| Formula | Symmetry | Case | Theory | Remark | Result | measured |
|---|---|---|---|---|---|---|
| rhombohedral AgBa2Cd3 | R-3m, No. 166 | - | PBEsol | without LO-TO splitting | highest zone-center phonon 120 cm⁻¹ | - |
| monoclinic F5KNaTl | C2/c, No. 15 | - | r²SCAN | - | hole mass (along a) 3.9 m_e; hole mass (along b) 7.8 m_e | - |
| tetragonal BaGe3Ni | I4mm, No. 107 | same cell size and shape as BaPtGe3 | r²SCAN | - | density of states within about 0.2 eV of the Fermi level 0.418 states/eV per atom | - |
| rhombohedral GeI6K2O18 | R-3, No. 148 | O vacancy (V_O), Wyckoff position 18f (0.06, 0.54, 0.12) | HSE06 | further charges may be stable | transition level above valence band (+2/0) 1.73 eV; transition level below conduction band (+2/0) 2.80 eV | - |
| trigonal C2CrGa2Mn3 | P3m1, No. 156 | - | r²SCAN | - | field gradient Vzz (Cr) 3.82 ×10²¹ V/m²; field gradient's asymmetry (Cr) 0.00; quadrupole coupling size (Cr) 13.9 MHz; highest NQR line (Cr) 6.93 MHz | - |
| La4Pd3Sb8 | P-4m2 | - | r2SCAN+rVV10 | - | reflectance (450 nm) 39 %; reflectance (550 nm) 41 %; reflectance (633 nm) 50 %; reflectance (650 nm) 53 % | - |
| trigonal Cd3Se5TeZn3 | P3m1, No. 156 | +0.8% equibiaxial strain in (0001) | WC | - | electron effective mass 0.07 electron masses | - |
| triclinic AsF7Sr | P-1, No. 2 | n-type carriers | r2SCAN + SOC | - | Seebeck coefficient at 900 K (doping 1e+18 per cm³) -638 μV/K; Seebeck coefficient at 900 K (doping 1e+19 per cm³) -440 μV/K; Seebeck coefficient at 900 K (doping 1e+20 per cm³) -246 μV/K; Seebeck coefficient at 900 K (doping 1e+21 per cm³) -81 μV/K | - |
| ScV2N2 | Immm | - | PBEsol | - | density of states within about 0.2 eV of the Fermi level 0.508 states/eV per atom; shear modulus (Hill average) 130.6 GPa; Young's modulus (Hill average) 323.4 GPa; Drude plasma energy (mean over directions) 4.085 eV; resistivity times mean free path, ρλ (mean over directions) 12.09 10⁻¹⁶ Ω m²; Poisson's ratio (Hill average) 0.238 | - |
| trigonal F6KLiRe | P-31c, No. 163 | - | r²SCAN | - | volume 15.5 Å³ per atom | - |
| NiCu4Au | C2/m | - | r²SCAN | - | elastic constant (C11) 241 GPa; elastic constant (C12) 157 GPa; elastic constant (C13) 128 GPa; elastic constant (C22) 201 GPa; elastic constant (C23) 151 GPa; elastic constant (C33) 220 GPa | - |
| trigonal Hf2N3Y | P-3m1, No. 164 | - | r²SCAN | - | interband ε2 (0.5 eV) 58; interband ε2 (0.75 eV) 13; interband ε2 (1 eV) 4.9; interband ε2 (1.25 eV) 2.5; interband ε2 (1.5 eV) 1.4; interband ε2 (2 eV) 0.69 | - |
| As2Se2S | Pnma | - | r2SCAN+D4 | - | shear modulus 8 GPa; Young's modulus 23 GPa | - |
| Cmcm ScSi(111) on P-1 In4Sn3O12(01-1) | - | - | r2SCAN+rVV10 | this method failed a lab check: work of separation | work of separation 2.12 J/m² | - |
| tetragonal Ag4SbSn | P4/mmm, No. 123 | +0.5% equibiaxial strain in (110) | OFR2 | - | volume 19.8 Å³ per atom | - |
| triclinic CuMnO3 | P-1, No. 2 | - | HSE06 | - | sizes of the largest moments within atomic spheres (Mn) 2.60 μB; sizes of the largest moments within atomic spheres (Cu) 0.74 μB; sizes of the largest moments within atomic spheres (O) 0.13 μB | - |
| Mg3SSe2 | Immm | - | PBEsol | - | lowest optical phonon at the zone centre (negative if imaginary) 106.8 cm⁻¹; mean lattice thermal conductivity at 300 K 6.289 W/(m K); mean lattice thermal conductivity at 300 K with a single isotope of each element 6.410 W/(m K) | - |
| CoB2O4 | C2/c | at 300 K | r2SCAN+U | - | frequency below which heat is carried in 100 nm grains (50%) 168 cm-1; frequency below which heat is carried in 100 nm grains (90%) 610 cm-1 | - |
| CsCl-type CdLu | Pm-3m, No. 221 | - | r²SCAN | - | states at the Fermi level per eV per atom of its element (Lu 5d) 0.95; states at the Fermi level per eV per atom of its element (Lu 4f) 0.001; states at the Fermi level per eV per atom of its element (Cd 4d) 0.019 | - |
| trigonal As2C2Ti3V | P3m1, No. 156 | - | r²SCAN | - | states at the Fermi level per eV per atom of its element (Ti 3d) 0.75; states at the Fermi level per eV per atom of its element (V 3d) 1.04; states at the Fermi level per eV per atom of its element (C 2p) 0.13; states at the Fermi level per eV per atom of its element (As 4s) 0.017; states at the Fermi level per eV per atom of its element (As 4p) 0.50 | - |
| tetragonal Au2O4PTl | I-42m, No. 121 | - | HSE06 | - | calculated band gap 1.84 eV | - |
| tetragonal Ni4Sc5Zn | P4/mmm, No. 123 | - | LDA | - | density of states within about 0.2 eV of the Fermi level 0.729 states/eV per atom | - |
| trigonal MoTaW4 | P-3m1, No. 164 | - | HSEsol | - | density of states within about 0.4 eV of the Fermi level 0.329 states/eV per atom | - |
| monoclinic CoNiO6Te2 | C2, No. 5 | temp. 300 K | r2SCAN+U | - | frequency below which heat is carried in 100 nm grains (50%) 54 cm-1; frequency below which heat is carried in 100 nm grains (90%) 237 cm-1 | - |
| wurtzite-stannite Cu2GeS4Zn | - | - | r2SCANh | - | calculated least direct gap 1.67 eV; calculated band gap with spin-orbit coupling 1.66 eV; density 4.40 g/cm³; energy above competing phases 5 meV/atom | smallest direct gap 2.38 eV (300 K, electrolyte electroreflectance), band gap 2.1 eV (orthorhombic), density 4.35 g/cm³ (orthorhombic) |
| tetragonal As2OSr4 | I4/mmm, No. 139 | interstitial O (O_i), growth conditions giving the lowest defect formation energy | r2SCAN+rVV10 with HSE06 band edges | further charges may be stable | formation energy with Fermi level at valence band top (charge 0) 1.80 eV; formation energy with Fermi level at valence band top (charge -2) 3.32 eV | - |
| orthorhombic CoCs2Pt2Se4 | Fmmm, No. 69 | - | r2SCAN+rVV10 | - | electron density of states mass 4.2 m_e; effective density of conduction states at 300 K 2.1e+20 per cm³; distance to the next conduction band of its spin 0.16 eV; hole mass 12 m_e; hole density of states mass 9.8 m_e; effective density of valence states at 300 K 7.7e+20 per cm³ | - |
| Na4CdU3N8 | R-3m | U on Cd's site, in equilibrium with the phases into which the crystal would decompose | r2SCAN with HSE06 band edges | Its formation energy is below zero at every Fermi level, so either the crystal takes up this defect in bulk, or a competing phase that would limit it isn't listed | formation energy with Fermi level at valence band top (charge +4) -4.51 eV; formation energy with Fermi level at valence band top (charge +3) -3.96 eV; formation energy with Fermi level at valence band top (charge +1) -1.81 eV; formation energy with Fermi level at valence band top (charge 0) -0.68 eV | - |
| InAl3P2As2 | Pmm2 | on the lattice of GaAl3P2As2 | PBEsol | - | calculated band gap 1.17 eV | - |
| film of barium antimonate (10-11) on orthorhombic bismuth vanadate (010) | - | - | r2SCAN+rVV10 with HSE06 band edges | - | valence offset (film less substrate) -0.860 eV; conduction offset (film less substrate) 0.456 eV | - |
| triclinic ordered Sn0.25Si0.25Ge0.5 | P1, No. 1 | - | r²SCAN | - | lattice constant a 4.114 Å; lattice constant b 7.160 Å; lattice constant c 13.63 Å | - |
| monoclinic Ni3O6Pt | P2_1/c, No. 14 | - | r2SCAN+U | - | states at Fermi level with spin-orbit coupling 0.31 per eV per atom | - |